Calculations on GaAlO<sub>3</sub> (Cm) with GLLB-SC yield a calculated direct band gap of 5.630 eV. Experimentally, GaAlO3 (alloy, R-3c) has a band gap of 6.45 eV (film, XPS energy-loss onset). Calculations on InGaAl3As5 (R3m) (+1.5% biaxial strain in the (0001) plane, other dimensions held) with r2SCAN yield a calculated direct band gap of 0.635 eV. Calculations on 2H-tin disulfide (P-3m1) (uniaxially strained by -1.5% along [1-100]) with r²SCAN+D3(BJ) yield a calculated direct band gap of 2.196 eV. In the lab, unstrained SnS2 (CdI2 type (C6), P-3m1) shows a smallest direct gap of 2.88 eV (direct transition, optical absorption). With GW (G0W0@PBE), we obtain for matlockite (PbFCl) (uniaxially strained by -4.5% along [001]) a calculated direct band gap of 4.846 eV. In the lab, unstrained PbFCl (P4/nmm) shows a band gap of 5.2 eV (single crystal, reflection spectroscopy).